Computed values

| formula | space group | case | theory | remark | result | measured |
|---|---|---|---|---|---|---|
| CuRhBa4 | No. 10 | - | r2SCAN+rVV10 | - | electron population outside the atomic regions per formula unit 0.04 | - |
| monazite-type SmPO4 | - | - | r²SCAN | - | average on-site force constant of Sm 205 N/m; average on-site force constant of P 1023 N/m; average on-site force constant of O 342 N/m | - |
| KZrTe2 | R3m | - | r2SCAN+rVV10 | - | elastic constant C11 57.4 GPa; elastic constant C13 26.9 GPa; elastic constant C33 72.1 GPa; elastic constant C44 25.5 GPa; elastic constant C14 -4.5 GPa | - |
| Rb3Eu(BO3)2 | Pnnm | - | r²SCAN | - | DOS effective mass md* of the conduction band 4.1 mₑ; 300 K effective density of conduction-band states NC 2.1e+20 cm^-3; ΔE to next CB (same spin) 0.00 eV; absolute energy difference between the majority- and minority-spin conduction band edges 3.28 eV; effective mass of a hole (m*h) 2.6 mₑ; valence-band density-of-states effective mass 2.9 mₑ | - |
| L12 Ni3Si | - | dilute B dopant on a Si site | r²SCAN | - | dissolution enthalpy under solute-saturated conditions 1.63 eV; ΔV -3.1 Å³ per solute atom | - |
| AlAgRb2I6 | No. 225 | - | mTASK | - | electron effective mass 0.20 mₑ | - |
| Ti2N | No. 162 | - | PET-OMat-S (machine-learned potential) | - | second-order elastic constant C44 96.75 GPa; Poisson's ratio νH in the Hill approximation 0.268; polycrystalline longitudinal elastic wave velocity vl 8.136 km/s; polycrystalline shear wave velocity 4.579 km/s; θD from elastic constants 657.1 K | - |
| RhLaSr | No. 166 | - | r2SCAN+rVV10 | - | computed energy gap 0.00 eV | - |
| Ca2LaSbN | P4/mmm | - | r²SCAN | - | Ca-site Vzz -7.94 ×10²¹ V/m²; (Vxx − Vyy)/Vzz at the Ca site 0.06; magnitude of e²qQ/h at the Ca site 7.83 MHz; highest Ca NQR frequency 1.68 MHz; La-site Vzz -31.7 ×10²¹ V/m²; (Vxx − Vyy)/Vzz at the La site 0.00 | - |
| Cu5Si | No. 189 | - | r²SCAN | - | plasma frequency along the a axis 6.8 eV; c-axis plasma frequency 8.1 eV | - |
| Ba2MgAlTe5 | Cmc21 | - | r2SCAN+rVV10 | - | plasma energy ħω_p 1.20 eV; square root of the mean-square Fermi velocity 1.97 ×10⁵ m/s; ρλ 69.9 ×10⁻¹⁶ Ω m²; lowest Drude plasma frequency 0.84 eV; max. plasma freq. 1.68 eV; best-axis ρλ 37.5 ×10⁻¹⁶ Ω m² | - |
| antifluorite Be2C | - | - | vdW-DF3-opt2 | - | bulk modulus 205 GPa | - |
| FeSi2 | Fm-3m | +1.2% biaxial strain in the (001) plane | MS-PBEl | - | atomic volume 12.9 Å³ per atom | unstrained FeSi2 (P4/mmm): volume = 12.88 Å³/atom (diffraction) |
| CdBe5Te6 | No. 157 | - | GGA-PBEsol | - | θD from elastic constants 285.6 K | - |
| In9Ba19N9 | No. 12 | - | r2SCAN+rVV10 | - | average Bader charge of Ba 1.21 e; average Bader charge of In -0.78 e; average Bader charge of N -1.78 e | - |
| VYKBr6 | No. 163 | - | r2SCAN+U+rVV10 | - | E_f -1.78 eV atom⁻¹ | - |
| alpha-quartz SiO2 | - | complex formed by an Al dopant on a Si site and a C dopant on a Si site | HSE | - | ε(+/0) − Ev 0.46 eV; Ec − ε(+/0) 7.32 eV; ε(0/-) − Ev 2.03 eV; Ec − ε(0/-) 5.75 eV | - |
| Ag2GeTeO6 | No. 146 | - | r²SCAN | - | static dielectric constant ε0 10.9 | - |
| Hf2FeF11 | No. 72 | - | HSE | - | largest absolute integrated magnetization in any Fe atomic sphere 4.12 μB | - |
| AlGd2SiI2 | No. 156 | - | r2SCAN+rVV10 | - | atomic volume 28.7 Å³ per atom | - |
| Pd2IrRuLa8 | No. 10 | - | r²SCAN | - | plasma energy ħω_p 2.40 eV; square root of the mean-square Fermi velocity 2.94 ×10⁵ m/s; ρλ 26.8 ×10⁻¹⁶ Ω m²; lowest Drude plasma frequency 2.10 eV; max. plasma freq. 2.87 eV; best-axis ρλ 18.8 ×10⁻¹⁶ Ω m² | - |
| ZnSe | - | Ga migration by the interstitial mechanism, zinc-blende, charge +3 | r²SCAN | this method missed its lab check | migration energy for three-dimensional diffusion 1.90 eV | - |
| Ga3AlO6 | R-3 | - | r²SCAN | - | LTC in the direction of easiest heat flow at 300 K from the phonon Boltzmann equation at the r2SCAN level 14.64 W/m·K | - |
| Ba4N2FI | R-3m | - | r²SCAN | doubtful | mean clamped-ion dielectric constant 5.193; mean long-wavelength refractive index 2.279 | - |
| Cu2BiLaO2S2 | No. 99 | F dopant on a S site, site 1b at 0.5 0.5 0.83 | HSE | - | ε(+/0) − Ev 1.42 eV; Ec − ε(+/0) 0.00 eV | - |
| EuS2 | No. 71 | - | PET-OMat-S (machine-learned potential) | - | θD from elastic constants 227.8 K | - |
| PbBrI | No. 166 | +1% biaxial strain in the (0001) plane | r2SCAN+D3(BJ) | without LO-TO splitting | highest Γ-point phonon frequency 131 cm^-1 | - |
| Ba2AgAuAs2 | P-6m2 | - | r2SCAN+rVV10 | - | number of 5p electrons per barium atom in filled states 6.0; band center ε_5p − EF of occupied Ba states -13.90 eV; number of 4d electrons per silver atom in filled states 9.8; band center ε_4d − EF of occupied Ag states -5.25 eV; number of 5d electrons per gold atom in filled states 9.7; band center ε_5d − EF of occupied Au states -4.99 eV | - |
| Pb2SeS | No. 115 | - | SevenNet-0 (machine-learned potential) | without LO-TO splitting | highest Γ-point phonon frequency 175 cm^-1 | - |
| ScSeCl7 | No. 1 | - | r2SCAN+D3(BJ) | - | volumetric mass density 2.442 g/cm^3; ⟨dNN⟩ 2.259 angstrom; cell parameter a 6.406 angstrom; b-axis length 8.290 angstrom; c 9.862 angstrom; average of the 4 shortest interatomic distances from the Sc site 2.346 angstrom | - |
| NpSi2 | No. 15 | - | GGA-PBEsol | - | cell parameter a 5.486 angstrom; b-axis length 5.480 angstrom; c 7.522 angstrom | - |
| AlMgLa | No. 186 | - | r²SCAN | - | Fermi-level density of states 0.19 per eV per atom | - |